According to r2SCAN, CrFeB2 [Pmc2_1] has an E_hull of 13 meV per atom, an E_coh of 5.47 eV per atom, a Fermi-level density of states of 0.42 per eV per atom, a band value of the electronic specific heat coefficient of 4.00 mJ/(mol K²) and a D_calc of 6.44 g/cm³.

At the r2SCAN level, ScVGe [P4/nmm] shows an E_hull of 0.0 meV per atom, an E_coh of 4.88 eV per atom, a Fermi-level density of states of 0.48 per eV per atom, a band value of the electronic specific heat coefficient of 3.39 mJ/(mol K²) and a D_calc of 5.48 g/cm³.

According to r2SCAN, Ba2PdZn6 [P-3m1] has an E_hull of 133 meV per atom, an E_coh of 2.11 eV per atom, a Fermi-level density of states of 0.54 per eV per atom, a band value of the electronic specific heat coefficient of 11.52 mJ/(mol K²) and a D_calc of 6.16 g/cm³.

According to r2SCAN, HoCr2Al20 [Fd-3m] has an E_hull of 9 meV per atom, a Fermi-level density of states of 0.42 per eV per atom, a band value of the electronic specific heat coefficient of 23.0 mJ/(mol K²), a D_calc of 3.65 g/cm³ and a net magnetic moment excluding 4f moments of 3.16 μB per formula unit.

At the r2SCAN level, Mg2Pt9Ag [P4/mmm] shows an E_hull of 20 meV per atom, an E_coh of 5.21 eV per atom, a Fermi-level density of states of 0.84 per eV per atom, a band value of the electronic specific heat coefficient of 23.8 mJ/(mol K²), a D_calc of 17.26 g/cm³ and a ΔEf with SOC of -0.395 eV per atom.

At the r2SCAN level, In3Ga11 [Immm] shows an E_hull of 95 meV per atom, an E_coh of 2.65 eV per atom, a Fermi-level density of states of 0.39 per eV per atom, a band value of the electronic specific heat coefficient of 12.7 mJ/(mol K²) and a D_calc of 6.55 g/cm³.

According to r2SCAN, Sr2Ni2Cu [Immm] has an E_hull of 92 meV per atom, an E_coh of 3.32 eV per atom, a Fermi-level density of states of 0.40 per eV per atom, a band value of the electronic specific heat coefficient of 4.70 mJ/(mol K²) and a D_calc of 5.63 g/cm³.

According to r2SCAN+rVV10, LaYTe2 [R3m] has an E_hull of 14 meV per atom, an E_coh of 5.09 eV per atom, a Fermi-level density of states of 0.36 per eV per atom, a band value of the electronic specific heat coefficient of 3.44 mJ/(mol K²), a D_calc of 6.37 g/cm³ and a ΔEf with SOC of -1.688 eV per atom.

According to r2SCAN, Co2MnSn [Fm-3m] has an E_hull of 0.0 meV per atom, an E_coh of 4.12 eV per atom, a Fermi-level density of states of 0.38 per eV per atom, a band value of the electronic specific heat coefficient of 3.64 mJ/(mol K²), a D_calc of 9.19 g/cm³ and a ΔEf with SOC of -0.131 eV per atom. In the lab, it shows a formation enthalpy of -62.5 kJ/mol (at 298 K, by direct synthesis calorimetry).

At the r2SCAN level, FeCo5In4 [P4/mmm] shows an E_hull of 173 meV per atom, an E_coh of 3.67 eV per atom, a Fermi-level density of states of 0.42 per eV per atom, a band value of the electronic specific heat coefficient of 10.0 mJ/(mol K²) and a D_calc of 9.38 g/cm³.

At the r2SCAN level, Sc3Se2S [Immm] shows an E_hull of 47 meV per atom, an E_coh of 5.26 eV per atom, a Fermi-level density of states of 0.50 per eV per atom, a band value of the electronic specific heat coefficient of 7.02 mJ/(mol K²) and a D_calc of 4.60 g/cm³.

According to r2SCAN, PdAg9Au2 [P4/mmm] has an E_hull of 0.0 meV per atom, an E_coh of 3.13 eV per atom, a Fermi-level density of states of 0.21 per eV per atom, a band value of the electronic specific heat coefficient of 6.0 mJ/(mol K²), a D_calc of 11.93 g/cm³ and a ΔEf with SOC of -0.065 eV per atom.